Simulation summary

Calculations on ScHf₂N₃ (space group P3̄m1) with r²SCAN yield a share of the positive part of the expansion at 300 K that modes with a negative Grüneisen parameter cancel, by r2SCAN of 0.00 % and a mean linear thermal expansion at 300 K in the full quasi-harmonic approximation by r2SCAN of 6.9 10⁻⁶/K.
With r²SCAN, we obtain for the W 4f core level of TaW₃ (space group Immm) (reference: tungsten, in space group 229) a binding energy from the Fermi level of 30.92 eV, a binding energy shift of -0.48 eV, an initial state part of the shift of -0.49 eV and a screening part of the shift of 0.01 eV.
Calculations on Cs₃LaV₂O₈ (space group P3̄m1) with HSE yield a theoretical least direct gap of 5.08 eV.
With r2SCAN+SOC, we obtain for Mg2HfIn (space group P4/mmm) a density of states within about 0.4 eV of the Fermi level of 0.415 states/eV per atom.
Calculations on the YSc₃C₃(134̄1) surface (space group R3c) with r²SCAN (remark: may be polar) yield a surface energy of 1.68 J/m2.
Calculations on caesium silver bismuth chloride double perovskite (space group Fm3̄m) with BEEF-vdW yield an elastic constant C33 of 30.2 GPa, an elastic constant C44 of 8.1 GPa and an elastic constant C66 of 8.1 GPa. As measured, it has a C44 of 8.55 GPa (single crystal, 293 K, Brillouin light scattering).
With r²SCAN, we obtain for TiFeRhIn (space group F4̄3m) a magnetic moment of 0.00 μB/atom.
With r²SCAN, we obtain for TiNb₆Au (space group Amm2) a width of hyperbolic range of 0.00 eV and a mean interband ε2 from 800 to 2500 nm of 62.